| compound | symmetry | case | method | remark | result | measured |
|---|---|---|---|---|---|---|
| Hf4InN3 | P6_3/mmc, #194 | point defect C_N (site 2 of 2), 1 in 18 | r²SCAN | - | DOS within ~0.4 eV of E_F 0.221 states/eV per atom | - |
| C9H5N3 | P21/c | S on N's site, site 4e at 0.38 0.67 0.72 | r2SCAN+rVV10 with HSE06 band edges | - | transition level ε(+/0) measured from the VBM 1.14 eV; donor ionization energy (+/0) 1.99 eV; acceptor ionization energy (0/−) 3.03 eV; transition level ε(0/−) measured down from the CBM 0.09 eV | - |
| CuAlGeSe4 | I-4, #82 | - | r²SCAN | - | K_0 45 GPa | - |
| Sc12Ni5Bi | Immm, #71 | - | r²SCAN | - | E_f -0.40 eV atom⁻¹ | - |
| YMoSi | Pnma | - | r²SCAN | - | calculated energy gap 0.00 eV | - |
| wolframite InTaO4 | P2/c, #13 | point defect v_In^{0}, In-rich | r²SCAN | - | formation energy before geometry optimization 11.49 eV; change in net magnetisation 1 μ_B | - |
| K2MgBr2Cl2 | I4/mmm, #139 | - | HSE06+BSE | - | lowest direct exciton binding energy 0.767 eV; lowest optically allowed excitonic transition energy 4.918 eV; index of refraction n at a wavelength of 589 nm accounting for electron-hole attraction 1.827 | - |
| GdAlO3 | R-3c, #167 | at 300 K | r²SCAN | - | lattice contribution to the thermal conductivity parallel to a 6.0 W/(m·K); lattice thermal conductivity along the b axis 6.0 W/(m·K); κ_lat (c axis) 7.1 W/(m·K) | - |
| InGa4AlSb6 | P3m1, #156 | -3% uniaxial strain along [11-20] | HSEsol | - | calculated direct band gap 0.265 eV | - |
| CaLa2Se4 | Fd-3m, #227 | - | r2SCAN+rVV10 | - | EFG V_zz (La) -2.26 ×10²¹ V/m²; asymmetry parameter η of the La EFG tensor 0.00; modulus of the lanthanum nuclear quadrupole coupling e²Qq/h 11.2 MHz; highest La NQR frequency 2.41 MHz; EFG V_zz (Ca) 0.00 ×10²¹ V/m²; EFG V_zz (Se) 1.45 ×10²¹ V/m² | - |
| Rb2K4CdP2Te | R-3m, #166 | - | r²SCAN | - | density ρ 2.56 g/cc; energy relative to competing phases 12 meV atom⁻¹; atomisation energy per atom 2.19 eV atom⁻¹ | - |
| BaMn2As2 | I4/mmm, #139 | - | optB88-vdW | - | longitudinal elastic wave velocity 3.94 km/s; shear sound velocity 2.27 km/s; Debye temperature (Θ_D) 266 K | Debye temperature = 246 K (tetragonal ThCr2Si2-type, calorimetric, low-temperature heat capacity) |
| K2CuBi | Cmcm | - | PET-MAD-S 1.6 (machine-learned potential) | - | frequency of the lowest Γ-point optical mode (negative values denote imaginary frequencies) 12.55 cm^-1 | - |
| Y4Sc5 | Fmmm, #69 | - | r²SCAN | - | density ρ 3.71 g/cc | - |
| BaCa2SbAs | P4mm, #99 | - | r2SCAN + SOC | - | r²SCAN energy gap with spin-orbit interaction 1.85 eV | - |
| Y3PdO | Pnma, #62 | temperature: 300 | HSE | - | 4ph share of the total scattering rate of heat-carrying phonons at 300 K (HSE06 phonon BTE) 7.0 %; κ-weighted median phonon MFP (HSE06, BTE, 300 K) 18.9 nm | - |
| Cr5Ir6Ga | Immm, #71 | - | r²SCAN | - | calculated electronic band gap E_g with SOC included 0.00 eV | - |
| SrCaCuGa | Amm2 | on the lattice of SrCaPdGa | GGA-PBEsol | - | DOS within ~0.2 eV of E_F 0.814 states/eV per atom; mean Fermi velocity ⟨v_F⟩ 3.841 10⁵ m/s; Drude plasma energy ħω_p averaged over directions 4.162 eV; direction-averaged ρλ 14.45 10⁻¹⁶ Ω m² | - |
| Zr3Ge(110) on top of rhombohedral MoS2(0001) | - | - | r2SCAN+rVV10 with HSE06 band edges | this method failed a lab check: a barrier's change between two metals on one substrate | Schottky barrier to the conduction band 0.59 eV; Schottky barrier to the valence band 0.82 eV | - |
| Mo2Ru2CoIrSi6 | Fmm2 | +2.4% shear strain between [010] and [001] | r²SCAN | without LO-TO splitting | highest Γ-point phonon frequency 382 cm^-1 | - |
| Sr2Zn3Al | P-6m2, #187 | - | GGA-PBEsol | - | frequency of the lowest Γ-point optical mode (negative values denote imaginary frequencies) 68.65 cm^-1 | - |
| La2Co2Ag | Cmmm, #65 | - | r²SCAN | - | EFG V_zz (La) 8.05 ×10²¹ V/m²; asymmetry parameter η of the La EFG tensor 0.61; modulus of the lanthanum nuclear quadrupole coupling e²Qq/h 40.1 MHz; highest La NQR frequency 8.26 MHz; EFG V_zz (Co) -2.91 ×10²¹ V/m²; asymmetry parameter η of the Co EFG tensor 0.50 | - |
| Sr3As4 | Fdd2, #43 | - | r2SCAN+rVV10 | - | maximum acousto-optical figure of merit n⁶p²/(ρv³) for longitudinal sound waves 37.59 10⁻¹⁵ s³/kg; maximum Brillouin figure of merit n⁷p²/(ρv) 2191 10⁻⁹ m² s/kg; dn_avg/dP 23.87 10⁻³ per GPa; largest stress-optical coefficient 24.12 per TPa | - |
| C11H9ClN2O2 | P-1 | - | r2SCAN+rVV10 | - | elastic constant C45 -3.2 GPa; elastic constant C46 -0.3 GPa; elastic constant C56 -0.2 GPa | - |
| VGeO4 | I4_1md, #109 | - | r²SCAN | - | orientationally averaged effective hole mass (harmonic average) 3.916 m0; highest spin magnetic moment among all atomic sites 1.022 μ_B; median photon energy of the optical transitions 5.601 eV | - |
| ordered Zn0.5Hg0.5O | C2/c, #15 | - | DD-r2SCANH | - | calculated energy gap 2.77 eV | - |
| Pt5Ga2Al | Pbam, #55 | - | r²SCAN | - | electron occupation of the 3p subshell per aluminum atom 2.2; occupied Al 3p band center relative to the Fermi level -5.08 eV | - |
| Mo2AlGe3 | P1, #1 | - | r²SCAN | - | electron occupation of the 4p subshell per germanium atom 2.6; occupied Ge 4p band center relative to the Fermi level -4.26 eV | - |
| Zr3Au2Ga4 | C2/m, #12 | - | r²SCAN | - | mean Bader effective charge Q_B of Zr 1.46 e; mean Bader effective charge Q_B of Au -1.46 e; mean Bader effective charge Q_B of Ga -0.37 e | - |
| GaAlS3 | Cmc2_1, #36 | - | MACE-MPA-0+D3(BJ) (machine-learned potential) | - | V/N 19.4 Å³ per atom | - |
| RbSb2F7 | P2_1/c, #14 | - | r2SCAN+rVV10 | - | G 10.7 GPa; Young's modulus 28.0 GPa; Poisson's ratio σ 0.31; density ρ 4.51 g/cc; bulk modulus under hydrostatic loading 22.6 GPa; universal anisotropy index A^U 1.9 | density = 4.328 g/cm³ (monoclinic) |
| Sn4SbP2 | R-3m, #166 | - | r2SCAN+rVV10 | - | volume-normalised absorption cross-section of a small spherical particle in water over 400–700 nm 7.0 μm²/μm³; volume-normalised absorption cross-section of a small spherical particle in water over 700–1350 nm 1.7 μm²/μm³ | - |